{"compound": "Sr₃In₂P₄", "space_group": "#58", "method": "DFT-HSE06", "theoretical least direct gap [eV]": 1.31}
{"compound": "Cs₂BiPaO₆", "space_group": "#225", "method": "DFT-HSE06", "theoretical least direct gap [eV]": 2.41, "theoretical band gap with spin-orbit coupling [eV]": 1.98, "theoretical least direct gap with spin-orbit coupling [eV]": 2.46}
{"compound": "Ag2HfF7", "space_group": "C2/c", "method": "DFT-HSE06", "theoretical least direct gap [eV]": 0.93, "theoretical band gap with spin-orbit coupling [eV]": 0.74}
{"compound": "PdSe2Br2", "space_group": "C2/m", "method": "r²SCAN+rVV10", "theoretical least direct gap [eV]": 0.36}
{"compound": "Zn₂AsPO₇", "space_group": "#8", "method": "DFT-HSE06", "theoretical least direct gap [eV]": 5.17, "theoretical band gap with spin-orbit coupling [eV]": 4.73}
{"compound": "Pb₂NiPuO₈", "space_group": "#65", "method": "DFT-HSE06", "theoretical least direct gap [eV]": 2.65}
{"compound": "Na₄PbO₄", "space_group": "#2", "method": "DFT-r2SCAN", "theoretical least direct gap [eV]": 1.81, "theoretical band gap with spin-orbit coupling [eV]": 1.82}
{"compound": "Sr2ScPaS6", "space_group": "P21/c", "method": "r²SCAN+rVV10", "theoretical least direct gap [eV]": 2.23, "theoretical band gap with spin-orbit coupling [eV]": 2.06}
{"compound": "C8H8N2OS", "space_group": "P-1", "method": "DFT-HSE06", "theoretical least direct gap [eV]": 3.73, "theoretical band gap with spin-orbit coupling [eV]": 3.69}
{"compound": "RbSrBiBr₆", "space_group": "#163", "method": "r²SCAN+rVV10", "theoretical least direct gap [eV]": 4.19, "theoretical band gap with spin-orbit coupling [eV]": 3.02}
{"compound": "Cd₃Zn₂TeSe₄", "space_group": "#44", "method": "r²SCAN+rVV10", "theoretical least direct gap [eV]": 0.83, "theoretical band gap with spin-orbit coupling [eV]": 0.76}
{"compound": "CaSi2B2O8", "space_group": "Pnma", "method": "DFT-HSE06", "theoretical least direct gap [eV]": 7.68}
{"compound": "K2Zn(SeO4)2·6H2O", "space_group": "P21/c", "method": "DFT-HSE06", "theoretical least direct gap [eV]": 6.08, "theoretical band gap with spin-orbit coupling [eV]": 6.04}
{"compound": "C₈H₁₀KNO₆S", "space_group": "#2", "method": "DFT-HSE06", "theoretical least direct gap [eV]": 4.72, "theoretical band gap with spin-orbit coupling [eV]": 4.65}
{"compound": "Ca2In2O5", "space_group": "Pnma", "method": "DFT-r2SCAN", "theoretical least direct gap [eV]": 1.84}
{"compound": "K₂Pd(NO₃)₄", "space_group": "#14", "method": "DFT-HSE06", "theoretical least direct gap [eV]": 4.13, "theoretical band gap with spin-orbit coupling [eV]": 4.10}
{"compound": "Nd₃Si₂S₈Br", "space_group": "#15", "method": "DFT-r2SCAN", "remark": "4f levels left out", "theoretical least direct gap [eV]": 3.10}
{"compound": "Bi2Fe4O9", "space_group": "Pbam", "method": "r²SCAN+U", "theoretical least direct gap [eV]": 2.61, "experiment": "Bi2Fe4O9 (Pbam): smallest direct gap 2.8 eV (film, optical)"}
{"compound": "Cu3(TeO3)2F2", "space_group": "C2/m", "method": "DFT-HSE06", "theoretical least direct gap [eV]": 3.21, "theoretical band gap with spin-orbit coupling [eV]": 3.12}
{"compound": "BaCa₂Sn₂O₇", "space_group": "#36", "method": "DFT-HSE06", "theoretical least direct gap [eV]": 3.82}
{"compound": "C12H12Br4CuN2", "space_group": "P-1", "method": "r²SCAN+rVV10", "theoretical least direct gap [eV]": 1.88}
{"compound": "KAsO₃", "space_group": "#19", "method": "DFT-HSE06", "theoretical least direct gap [eV]": 5.46, "theoretical band gap with spin-orbit coupling [eV]": 5.40}
{"compound": "Zn₂TeSe", "space_group": "#115", "method": "r²SCAN+rVV10", "theoretical least direct gap [eV]": 1.47, "theoretical band gap with spin-orbit coupling [eV]": 1.24, "experiment": "ZnSe0.5Te0.5 (alloy, F-43m): band gap 2.3 eV"}
{"compound": "Li₂BaSnS₄", "space_group": "#121", "method": "DFT-HSE06", "theoretical least direct gap [eV]": 3.58, "theoretical band gap with spin-orbit coupling [eV]": 3.59, "theoretical least direct gap with spin-orbit coupling [eV]": 3.59, "experiment": "band gap 3.07 eV (powder), band gap 3.07 eV (tetragonal)"}
{"compound": "Tl2CuI2F2", "space_group": "P-1", "method": "DFT-HSE06", "theoretical least direct gap [eV]": 1.83, "theoretical band gap with spin-orbit coupling [eV]": 1.52}
{"compound": "Cs₂Al₂Sb₂O₇", "space_group": "#164", "method": "DFT-HSE06", "theoretical least direct gap [eV]": 4.82, "theoretical band gap with spin-orbit coupling [eV]": 4.72, "theoretical least direct gap with spin-orbit coupling [eV]": 4.81}
{"compound": "AgBi₂SbS₅", "space_group": "#36", "method": "DFT-HSE06", "theoretical least direct gap [eV]": 1.08, "theoretical band gap with spin-orbit coupling [eV]": 0.78, "theoretical least direct gap with spin-orbit coupling [eV]": 0.87}
{"compound": "MgWSe₄", "space_group": "#82", "method": "r²SCAN+rVV10", "theoretical least direct gap [eV]": 1.48}
{"compound": "NaSb", "space_group": "#14", "system": "on the r2SCAN+rVV10 structure", "method": "DD-r²SCANH with spin-orbit coupling", "theoretical least direct gap [eV]": 1.22, "experiment": "band gap 0.8 eV (monoclinic, approximate)"}
{"compound": "Ba3AgCdS3F3", "space_group": "C222", "method": "DFT-r2SCAN", "theoretical least direct gap [eV]": 2.45}
{"compound": "K₄Nb₂Si₈O₂₃", "space_group": "#2", "method": "DFT-HSE06", "theoretical least direct gap [eV]": 5.74, "theoretical band gap with spin-orbit coupling [eV]": 5.74}
{"compound": "GeS", "space_group": "#63", "method": "DFT-HSE06", "theoretical least direct gap [eV]": 1.46, "theoretical band gap with spin-orbit coupling [eV]": 0.82, "experiment": "GeS (Pnma): smallest direct gap 1.6 eV (single crystal, room-temperature absorption), band gap 1.6 eV"}